Calculations on Ti$_{3}$O [R32] (at a pressure of 8 GPa) with GFN1-xTB (tight binding) yield a cell volume per atom of 13.4 A^3/atom. In experiments on Ti3O (P-31c) at ambient pressure, the volume is 13.72 Å³/atom (diffraction).
With r2SCAN+rVV10, we obtain for recoil-free γ-ray resonance absorption by antimony-121 in Y$_{5}$Sb$_{4}$Se [Immm] a mean IS (vs. InSb) of 1.58 mm/s.
With r2SCAN+rVV10, we obtain for Mo substituting for Fe in hcp Fe [P63/mmc] (1 in 36) (remark: doubtful) a mean density of states in a window of roughly ±0.4 eV centred on E$_{F}$ of 0.980 states/eV per atom, an electron spin polarization in an energy window around E$_{F}$ of -64.86 %, a net spin magnetic moment per cell of 93.96 Bohr magnetons and a largest atomic spin magnetic moment of 2.879 Bohr magnetons.
Calculations on AcAs [Fm$\bar{3}$m] with r2SCAN with spin-orbit coupling yield a signed inversion gap at the r2SCAN level (positive if normal, negative if inverted) of 0.26 eV.
Calculations on MgCdPd$_{3}$Si [R3m] with vdW-DF3-opt2 yield a calculated bandgap of 0.00 eV.
With DFT (r2SCAN), we obtain for Rb$_{2}$Sc(IO$_{3}$)$_{6}$ [R$\bar{3}$] a DOS at E$_{F}$ of 0.35 per eV per atom.
With DFT (r2SCAN), we obtain for Hf$_{4}$IrAg [P4/mmm] a net magnetic moment μ of 0.00 μ_B/atom.
Calculations on CuBe$_{2}$GaSe$_{4}$ [I$\bar{4}$2m] with GW (G0W0@r2SCAN) yield a spectral weight of the quasiparticle peak at the VBM of 0.74 and a QP renormalization factor Z$_{CBM}$ of 0.80.
Calculations on Sc$_{3}$Ni$_{2}$ [R$\bar{3}$] with DFT (r2SCAN) yield a density of 4.65 g cm⁻³, a decomposition energy (negative if stable) of 36 meV atom⁻¹, an E$_{coh}$ per atom of 4.63 eV/atom and a total DOS at the Fermi energy of 1.22 per eV per atom.
With DFT (r2SCAN), we obtain for Sr5In2Bi6 [Pbam] a ratio of the two largest principal plasma energies (smaller/larger) of 0.97, an integrated solar absorptance A$_{sol}$ of an optically flat surface of 62 %, a visible light transmittance of a film 200 nm thick of 0.00 %, a −Re(ε)/Im(ε) at a wavelength of 555 nm of 0.00, a power reflection coefficient at 555 nm of 43 % and a reflectivity difference ΔR between polarisations at λ = 555 nm of 3 points.
With DFT (r2SCAN), we obtain for Fe$_{8}$Co$_{3}$Pt(116) surface [I4/mmm] a work function φ of 4.86 eV.
With DFT (r2SCAN), we obtain for Ir$_{2}$InSi [P2/m] a DOS at E$_{F}$ of 0.19 per eV per atom.
With r2SCAN+rVV10, we obtain for CsInTe [Cmcm] a cell volume per atom of 41.5 A^3/atom.
With DFT (r2SCAN), we obtain for a Ti–S defect pair (Ti$_\text{Hf}$–S$_\text{O}$) in baddeleyite-type hafnia an ε(4+/2+) − E$_{v}$ of 1.04 eV, an ε(2+/0) − E$_{v}$ of 1.26 eV, an ε(0/-) − E$_{v}$ of 3.35 eV and an ε(-/2-) − E$_{v}$ of 4.35 eV.
Calculations on Mo5P3 [Pmm2] with r2SCAN+rVV10 yield a net magnetic moment μ of 0.00 μ_B/atom.
With r2SCAN+U+rVV10, we obtain for AgFeBrCl$_{3}$ [P1] a θ$_{CW}$ of -31 K.